cubic TiIrCuSn (No. 216) was studied in HSE06 hybrid DFT, where its theoretical bandgap energy equals 0.84 eV.
triclinic AgBi2F12 (No. 2) was studied in r2SCAN+rVV10, where its theoretical bandgap energy equals 1.07 eV.
Within r2SCAN meta-GGA, orthorhombic CaCu2Si (No. 63) is found to have a theoretical bandgap energy of 0.00 eV.
A statistically disordered mixed crystal of Mo0.062Al0.938P (No. 216) was studied in HSE06 hybrid DFT, where its theoretical bandgap energy equals 0.64 eV.
monoclinic C10H16O3 (No. 4) was studied in HSE06 hybrid DFT, where its theoretical bandgap energy equals 5.79 eV.
tetragonal Hf2Ti2MoIr3 (No. 119) (+0.5% equibiaxial strain in (001)) was studied in r2SCAN meta-GGA, where its theoretical bandgap energy equals 0.00 eV.
cubic TiAgCu2 (No. 225) was studied in OFR2, where its theoretical bandgap energy equals 0.00 eV.
rhombohedral Ag5Pd (No. 155) (constrained to the Ag5In lattice) was studied in HSE06 hybrid DFT, where its theoretical bandgap energy equals 0.00 eV.
monoclinic Ca3P3N7 (No. 13) was studied in GW (G₀W₀@r2SCAN), where its theoretical bandgap energy equals 5.47 eV.
cubic LiVOsSi (No. 216) was studied in r2SCAN meta-GGA, where its theoretical bandgap energy equals 0.30 eV.
Within HSE06 hybrid DFT, tetragonal CrV2O4 (No. 88) is found to have a theoretical bandgap energy of 1.86 eV.
orthorhombic HfV2N (No. 65) (constrained to the HfTi2N lattice) was studied in GGA-PBEsol, where its theoretical bandgap energy equals 0.00 eV.
monoclinic InLuGe2O7 (No. 12) (constrained to the InScGe2O7 lattice) was studied in HSE06 hybrid DFT (remark: doubtful: a control may not isolate what it is meant to, or may not be quite as described), where its theoretical bandgap energy equals 4.79 eV.
trigonal Ga7AlTeSe7 (No. 156) (uniaxially strained by +1% along [1-100]) was studied in DD-RSH-CAM, where its theoretical bandgap energy equals 1.69 eV.
cubic Cs2B6H6 (No. 225) was studied in HSE06 hybrid DFT, where its theoretical bandgap energy equals 5.20 eV.
Within GGA-PBEsol, tetragonal CuAlSnSe4 (No. 82) is found to have a theoretical bandgap energy of 0.46 eV. In experiments on CuAlSnSe4 (tetragonal), the band gap is 1.9 eV.
Within HSE06 hybrid DFT, BaCaMgTe3 (Cmcm) is found to have a theoretical bandgap energy of 2.18 eV.
Within r2SCAN meta-GGA, ScZrRuAl (P4mm) is found to have a theoretical bandgap energy of 0.00 eV.
Within HSE06 hybrid DFT, trigonal AlB7N8 (No. 156) (+1% equibiaxial strain in (0001)) is found to have a theoretical bandgap energy of 4.90 eV.
Within HSE06 hybrid DFT, monoclinic Mg3ZnSe3Te (No. 6) is found to have a theoretical bandgap energy of 2.86 eV.
Within AM05, hexagonal MgB2 is found to have a theoretical bandgap energy of 0.00 eV. When it is measured, the band gap is 0 eV (a metal, no gap).
Within HSE06 hybrid DFT, B2S3-I is found to have a theoretical bandgap energy of 3.50 eV. In the lab, B2S3 (phase not stated) shows a band gap of 3.7 eV.
rhombohedral Y6WO12 (No. 148) (+2.4% strain along the [0001] axis, no transverse cell relaxation) was studied in revTPSS, where its theoretical bandgap energy equals 3.40 eV.
Within HSE06 hybrid DFT, C15H15N3S (P-1) is found to have a theoretical bandgap energy of 3.36 eV.